DFT results

[HSE] GaLuO₃ in P6₃/mmc: theoretical band gap = 4.24 eV
[r²SCAN] AuRh₄Y₅ in P4/mmm: states at the Fermi level = 0.46 per eV per atom
[r²SCAN] Ni₂WTa₃ (001) in Fmm2, non-spin-polarized: surface energy = 3.08 J/m2
[r²SCAN] VInSe₂ (112̄0) in P6̄m2, 6.6 Å thin film: density of states within about 0.2 eV of the Fermi level = 0.383 states/eV per atom
[HSE] Ca₅N₂S₂ in C2/m: theoretical least direct gap = 2.42 eV, theoretical band gap with spin-orbit coupling = 2.42 eV
[r2SCAN+rVV10] Y₆AsTe₂Se₃ in C2/m: plasma frequency = 2.92 eV, rms Fermi velocity = 4.63 ×10⁵ m/s, resistivity times mean free path = 28.5 ×10⁻¹⁶ Ω m², lowest plasma frequency = 2.84 eV, highest plasma frequency = 2.99 eV, resistivity times mean free path along best axis = 27.3 ×10⁻¹⁶ Ω m²
[r2SCAN+rVV10] film of bcc chromium (100) on marcasite-type nickel diantimonide (101): work of separation = 2.27 J/m², shortest distance across = 2.60 Å, contact potential = -0.90 eV
[r²SCAN] Cu₂BaSe₂ in Fddd: mean Bader charge (Ba) = 1.42 e, mean Bader charge (Cu) = 0.32 e, mean Bader charge (Se) = -1.04 e
[r²SCAN] Cu₂PtTi in P2₁/m: states at Fermi level with spin-orbit coupling = 0.63 per eV per atom, cohesive energy with spin-orbit coupling = 4.86 eV/atom
[r²SCAN] YAg2Si2 in I4/mmm: superconducting temperature at other mu star (0.10) = 0.00 K, superconducting temperature at other mu star (0.16) = 0.00 K
[DFT-LDA] Sc5GaTe4 in I4/m, at 2 GPa: density of states within about 0.2 eV of the Fermi level = 0.517 states/eV per atom
[r²SCAN] Pt₂TbSi₂ in I4/mmm: plasma frequency = 5.29 eV, rms Fermi velocity = 5.96 ×10⁵ m/s, resistivity times mean free path = 11.1 ×10⁻¹⁶ Ω m², lowest plasma frequency = 4.86 eV, highest plasma frequency = 6.05 eV, resistivity times mean free path along best axis = 9.07 ×10⁻¹⁶ Ω m²
[r2SCAN+rVV10] SnBa₄TeBr₂ in P2/m: electrons per atom (filled shells, Te 5s) = 1.9, band centre from the Fermi level (filled shells, Te 5s) = -11.37 eV, electrons per atom (filled shells, Te 5p) = 5.4, band centre from the Fermi level (filled shells, Te 5p) = -3.10 eV, electrons per atom (filled shells, Br 4p) = 5.8, band centre from the Fermi level (filled shells, Br 4p) = -5.47 eV
[r2SCAN+rVV10 with HSE06 band edges] P63mc AlN(10-10) on P42/mnm MgF2(110): valence offset (film less substrate) = 4.15 eV, conduction offset (film less substrate) = 0.17 eV
[GGA-PBEsol] WNb₂HfN₄ in P6̄m2: lowest optical phonon at the zone centre (negative if imaginary) = 78.14 cm⁻¹
[r2SCAN+rVV10] 1L hafnium disulfide in contact with iridium oxide (110): unrelaxed work of separation = 0.381 J/m², spacing = 2.31 Å, work function of the contact = 6.01 eV, change of vacuum level on adding the sheet = -0.166 eV
[HSEsol] VCo3Zn2 in P4/mmm: lowest optical phonon at the zone centre (negative if imaginary) = 139.0 cm⁻¹
[r²SCAN] GaScGe in Cmcm: absorption of a small sphere in water (400 to 700 nm) = 14 μm²/μm³, absorption of a small sphere in water (700 to 1350 nm) = 4.8 μm²/μm³
[r2SCAN+rVV10] YLa₃Te₆ in R3̄: mean Bader basin volume (La) = 24.4 Å³, mean Bader basin volume (Y) = 16.2 Å³, mean Bader basin volume (Te) = 46.8 Å³
[r2SCAN+rVV10 with HSE06 band edges] orthorhombic ScAlN₂ (010) [wurtzite (10-10)] covered by orthorhombic nickel monosilicide (001) (remark: this method failed a lab check: a barrier's change between two metals on one substrate): electron barrier = 1.87 eV, hole barrier = 2.34 eV
[RPBE] body-centered cubic Li: volume = 21.1 Å³/atom [lab value: volume 21.61 Å³/atom (293 K, diffraction)]
[r²SCAN] AlGa₂Pd₅Ca₂ in P4/mbm: field gradient Vzz (Ca) = 3.56 ×10²¹ V/m², field gradient's asymmetry (Ca) = 0.54, quadrupole coupling size (Ca) = 3.52 MHz, highest NQR line (Ca) = 0.731 MHz, field gradient Vzz (Al) = 0.22 ×10²¹ V/m², field gradient's asymmetry (Al) = 0.00
[r2SCAN+rVV10 with HSE06 band edges] cubic beryllium sulfide (110)/hexagonal indium(III) selenide (101̄0) interface: valence offset (film less substrate) = -0.74 eV, conduction offset (film less substrate) = 1.48 eV
[r²SCAN] Ga₂AuY₅ in I4/mcm: field gradient Vzz (Ga) = 3.56 ×10²¹ V/m², field gradient's asymmetry (Ga) = 0.67, quadrupole coupling size (Ga) = 14.7 MHz, highest NQR line (Ga) = 7.89 MHz